Table 7. Ionization energy of some elements
Element	IE (kJ/mol)
As	944
Se	941
Br	1140
Kr	1351
Rb	403
Sr	549
Y	600
Zr	640
Nb	652
Mo	684